When In2Rh3O8 (space group C2/m) is calculated with r2SCAN meta-GGA, the saturation magnetization is 0.075 T and the Fermi-level spin polarization is -98 %.
We ran r2SCAN meta-GGA on Ag2AlSc6 (space group Immm) and found that its saturation magnetization is 0.037 T and its Fermi-level spin polarization is -3 %.
When FeGeNU (space group P4/nmm) is calculated with r2SCAN meta-GGA, the saturation magnetization is 0.74 T and the Fermi-level spin polarization is 17 %.
When CsLiAmO3 (space group Cmcm) is calculated with r2SCAN meta-GGA, the saturation magnetization is 0.57 T and the Fermi-level spin polarization is 100 %.
We ran r²SCAN+U on F7O5V4 (space group P1) and found that its saturation magnetization is 0.18 T.
We ran r²SCAN+rVV10 on C14H20CoSi2 (space group P21) and found that its saturation magnetization is 0.034 T.
In the lab, CuFeO2 (R-3m) shows a saturation moment per atom of 1.25 μB (delafossite, rhombohedral, powder, in a saturating field, 8 K, pulsed-field magnetization). We ran r²SCAN+U on delafossite copper(I) ferrite (space group R-3m) and found that its saturation magnetization is 0.00 T and its energetic preference for ferromagnetism over the lowest-lying alternative ordering is -10 meV per magnetic atom.
We ran r2SCAN meta-GGA on FeN3Np2 (space group Immm) and found that its saturation magnetization is 0.66 T and its Fermi-level spin polarization is 71 %.
We ran r2SCAN meta-GGA on Co13Zn3 (space group Amm2) and found that its saturation magnetization is 1.56 T and its Fermi-level spin polarization is -64 %.
We ran r²SCAN+rVV10 on Cs2EuBr2Cl2 (space group I4/mmm) and found that its saturation magnetization is 0.29 T.
When ι-Ce7O12 is calculated with r²SCAN+U, the saturation magnetization is 0.16 T and the Fermi-level spin polarization is 100 %.
When B4Co5La2 (space group C2/m) is calculated with r2SCAN meta-GGA, the saturation magnetization is 0.34 T and the Fermi-level spin polarization is -27 %.
We ran r2SCAN meta-GGA on Mn3CoB4 (space group Pm) and found that its saturation magnetization is 1.20 T and its Fermi-level spin polarization is -31 %.
We ran r²SCAN+U on Br6PuRb2Sr (space group P21/c) and found that its saturation magnetization is 0.18 T.
We ran r2SCAN meta-GGA on In2La2Mg (space group P4/mbm) and found that its saturation magnetization is 0.043 T and its Fermi-level spin polarization is 4 %.
When Fe4Ta (space group I4/m) is calculated with r2SCAN meta-GGA, the saturation magnetization is 1.56 T and the Fermi-level spin polarization is -19 %.